Simulation summary

| Crystal | Space group | System | Functional | Result | observed |
|---|---|---|---|---|---|
| Y<sub>3</sub>Se<sub>2</sub>I<sub>2</sub> | R-3m, rhombohedral | - | r2SCAN+rVV10 | plasma energy (minimum over polarisation directions) 0.94 eV; solar-weighted absorptance of a planar surface 43 %; plasmonic quality factor −ε<sub>1</sub>/ε<sub>2</sub> at 633 nm 1.69; optical reflectance for 633 nm light 71 %; luminous transmittance in daylight (10 nm film) 80 %; difference in reflectivity between polarization directions at a wavelength of 633 nm 8 points | - |
| AlAs | - | - | GFN1-xTB (tight binding) | atomic volume 21.7 Å³/atom | volume = 22.67 Å³/atom (diffraction) |
| Rh3Ru/Ru(0001) | - | - | RPBE with the computational hydrogen electrode | ORR overpotential 1.35 V; hydrogen overpotential 0.21 V | - |
| Au<sub>2</sub>RbBr<sub>7</sub> | C2/c, monoclinic | spin polarization neglected | r2SCAN+rVV10 | ρ 5.48 g/cm^3; cohesive energy (E<sub>coh</sub>) 2.44 eV atom⁻¹ | - |
| MgCaSi<sub>2</sub>P<sub>4</sub> | C2, monoclinic | - | r2SCAN+rVV10 | formation energy per atom -0.61 eV atom⁻¹ | - |
| Ga<sub>3</sub>InSe<sub>2</sub>S<sub>2</sub> | P3m1, trigonal | - | rev-vdW-DF2 | net magnetic moment μ 0.00 μB/atom | - |
| Li<sub>3</sub>Ge | P6<sub>3</sub>/mmc, hexagonal | - | DFT-r2SCAN | net magnetic moment μ 0.00 μB/atom | - |
| OsWGe | Pnma, orthorhombic | - | DFT-r2SCAN | ρ 16.59 g/cm^3; decomposition energy (negative if stable) 313 meV/atom; cohesive energy (E<sub>coh</sub>) 6.38 eV atom⁻¹; density of states at the Fermi level 0.49 per eV per atom | - |
| GaNi<sub>6</sub>P<sub>2</sub> | P-62m, hexagonal | - | DFT-r2SCAN | atomic volume 11.2 Å³/atom | - |
| Zr<sub>2</sub>O<sub>9</sub>P<sub>2</sub> | I4/m, tetragonal | - | DFT-r2SCAN | ρ 2.39 g/cm^3; decomposition energy (negative if stable) 84 meV/atom; cohesive energy (E<sub>coh</sub>) 6.37 eV atom⁻¹ | - |
| TiBr<sub>3</sub> | R-3, rhombohedral | double counting: following, kelvin: 600 | PBEsol+DMFT at 600 K | magnetic-ion character at the poorer band edge in DMFT, set to 0 if gapless or if a wide band determines the gap 86 % | - |
| Hg<sub>2</sub>Pt | P4/mmm, tetragonal | - | DFT-PBEsol | atomic volume 22.0 Å³/atom | volume = 21.33 Å³/atom (diffraction) |
| ZnCa | Pm-3m, cubic | - | DFT-r2SCAN | solar-weighted absorptance of a planar surface 30 %; plasmonic quality factor −ε<sub>1</sub>/ε<sub>2</sub> at 250 nm 0.77; optical reflectance for 250 nm light 51 %; luminous transmittance in daylight (10 nm film) 37 % | - |
| Ca3BC2H | P4/mmm | - | DFT-r2SCAN | net magnetic moment μ 0.00 μB/atom | - |
| Na<sub>2</sub>SiO<sub>6</sub> | P321, trigonal | - | DFT-HSE06 | calculated minimum direct band gap 4.69 eV; ρ 2.57 g/cm^3 | - |
| Bi<sub>4</sub>K<sub>3</sub>Se<sub>8</sub> | R-3m, rhombohedral | - | r2SCAN+rVV10 | atomic volume 31.4 Å³/atom | - |